First-principles data

r2SCAN meta-GGA predicts that Sr5Zn4 [C2/m] has a colour CIELAB (L*) of 85, a colour CIELAB (a*) of -1, a colour CIELAB (b*) of 10 and a colour CIELAB (C*) of 10.

r2SCAN+SOC predicts that TlBr2 [Pnna] has a undoped Seebeck coefficient (a, 900 K) of -884 μV/K, a undoped Seebeck coefficient (b, 900 K) of -946 μV/K and a undoped Seebeck coefficient (c, 900 K) of -713 μV/K.

r2SCAN meta-GGA predicts that MgMo2O7 [P21/c] has a highest mode slope of 2.7 cm-1/GPa, a highest mode Gruneisen parameter of 0.07 and a bulk modulus of 25 GPa.

r2SCAN+rVV10 predicts that CsSmS2 [P63/mmc] (remark: 4f levels left out) has a computed band gap of 2.47 eV.

r2SCAN+U gives BaNbV2O8 [C2/m] a states at the Fermi level per eV per atom of its element (Ba 5d) of 0.018, a states at the Fermi level per eV per atom of its element (Nb 4d) of 0.52, a states at the Fermi level per eV per atom of its element (V 3d) of 0.47 and a states at the Fermi level per eV per atom of its element (O 2p) of 0.036.

r2SCAN meta-GGA gives Ta4Fe2C [Fd-3m] a net moment of 0.00 μB/atom.

r2SCAN+rVV10 gives RbKCd2Cl6 [Cmcm] an electrons per atom (filled shells, Cl 3p) of 5.7 and a band centre from the valence band top (filled shells, Cl 3p) of -1.14 eV.

In experiments on K3PdH5 (P4/mbm), the volume is 17.83 Å³/atom (diffraction). r2SCAN meta-GGA gives K3PdH5 [P4/mbm] a volume of 17.4 Å³/atom.

r2SCAN meta-GGA predicts that ScFeGe [P-62m] has a mean Bader basin volume (Sc) of 11.2 Å³, a mean Bader basin volume (Fe) of 14.9 Å³ and a mean Bader basin volume (Ge) of 23.0 Å³.

HSE06+SOC predicts that the AlGaAs (Al fraction 0.3125)–AlGaAs (Al fraction 0.9375) heterointerface on a (001) GaAs substrate has an electron barrier from the first layer into the second of -0.117 eV, a hole barrier from the first layer into the second of 0.367 eV, a computed first layer's gap of 1.718 eV and a computed second layer's gap of 1.968 eV.

dielectric-dependent PBE0 gives MgZrO3/4H-SiC (remark: a learned potential made the glass) a computed insulator gap of 5.96 eV.

MACE-MPA-0+D3(BJ) (machine-learned potential) gives Li2TlBiI4Br2 [P1] a lowest optical phonon at the zone centre (negative if imaginary) of 25.24 cm⁻¹.

r2SCAN meta-GGA gives Ca2SiO4 [C2/c] a mean Bader charge (Ca) of 1.60 e, a mean Bader charge (Si) of 3.30 e and a mean Bader charge (O) of -1.63 e.

SevenNet-0 (machine-learned potential) gives FeCo2Pb [Fm-3m] a lowest optical phonon at the zone centre (negative if imaginary) of 138.8 cm⁻¹.

r2SCAN meta-GGA gives NaLiNb2Se4 [P-3m1] a hole mass (in the ab plane) of 0.71 m_e and a hole mass (along c) of 0.67 m_e.

r2SCAN+rVV10 with HSE06 band edges predicts that Te vacancy in HgCd2Te2Se [Cmc21] (in the growth that favours it most) (remark: further charges may be stable) has a formation energy with Fermi level in mid gap of 1.56 eV.

HSE06 hybrid DFT predicts that HfZrSe4 [C2/m] has a computed least direct gap of 1.09 eV, a computed band gap with spin-orbit coupling of 0.75 eV and a computed least direct gap with spin-orbit coupling of 0.91 eV.

r2SCAN+rVV10 shifted to the HSE06 gap predicts that Na2HgCl4 [Cmmm] has a refractive index at long wavelengths of 1.77, an electronic permittivity of 3.13, a refractive index at 589 nm of 1.81, a birefringence at long wavelengths of 0.026, a birefringence at 589 nm of 0.029 and a Abbe number of 28.

r2SCAN meta-GGA predicts that WCrTc2 [Fm-3m] has a largest atomic moment of 2.40 μB, a magnetisation of 0.00 T, a size of the spin polarisation at Fermi level of 0.00 % and a lead of parallel spins over the best other order of -37 meV per magnetic atom.

r2SCAN+rVV10 gives Sb(0001) on top of Bi(0001) a work of separation of 0.662 J/m², a shortest distance across of 3.41 Å and a contact potential of 0.542 eV.

r2SCAN meta-GGA gives Y2RhIr [P4/mmm] a volume of 19.9 Å³/atom.

r2SCAN meta-GGA gives AgSeO3 [P21/m] a lowest optical phonon at the zone centre (negative if imaginary) of -72.31 cm⁻¹.

r2SCAN meta-GGA gives CsNbCl6 [R-3] (at 2 GPa) a lowest optical phonon at the zone centre (negative if imaginary) of 61.51 cm⁻¹.

r2SCAN+U+rVV10 predicts that V(NH3)3F3 [P21/c] has an energy above hull of 0.0 meV/atom and a density of 2.01 g/cm³.

r2SCAN meta-GGA predicts that Rb2Zn3RuF12 [R-3m] has a hole mass (along c) of 34 m_e.

r2SCAN meta-GGA gives Sc3Hf5P8 [R-3m] a mean interband ε2 from 800 to 2500 nm of 9.2.

r2SCAN+rVV10 with HSE06 band edges gives MgGeP2(110) with a SiGe(110) overlayer (remark: not checked against measurements) a valence offset (film less substrate) of 1.25 eV.

r2SCAN meta-GGA gives the 193Ir Mössbauer spectrum of Ru5Ir3 [Cmmm] a mean isomer shift against Ir metal of 0.91 mm/s.

r2SCAN+rVV10 gives C10H12N4O3 [P21] a mean Bader basin volume (C) of 7.6 Å³, a mean Bader basin volume (H) of 5.3 Å³, a mean Bader basin volume (O) of 14.9 Å³ and a mean Bader basin volume (N) of 13.7 Å³.

r2SCAN+U and HSE06 predicts that Pr2CoTiO6 [P21/c] has an electronic permittivity of 4.80, an ionic permittivity of 19.1, a refractive index of 2.19, a birefringence of 0.027, a reflectance below the gap of 0.139 and an electronic polarisability of 16.3 Å³ per formula unit.

GGA-PBEsol predicts that Fe7Mn [Im-3m] has a lowest optical phonon at the zone centre (negative if imaginary) of 179.3 cm⁻¹.

r2SCAN+rVV10 predicts that In6IrSe2S [P1] has a states at Fermi level with spin-orbit coupling of 0.25 per eV per atom.